AuInNi<sub>2</sub> (Fm-3m, #225) by r²SCAN → Fermi-level DOS including spin-orbit effects 0.56 per eV per atom
F<sub>2</sub>Ge<sub>2</sub>Ho<sub>3</sub>LiO<sub>8</sub> (C2/c, #15) by r²SCAN → cell volume per atom 12.1 A^3/atom [experimental value: volume = 12.19 Å³/atom (diffraction)]
CaPb2MgO6 (R-3) by r²SCAN → cell volume per atom 13.3 A^3/atom
Al<sub>6</sub>Cu<sub>3</sub>Ru (P3m1, #156) by AM05 → electronic DOS in a window of about ±0.2 eV centered on the Fermi energy 0.205 states/eV per atom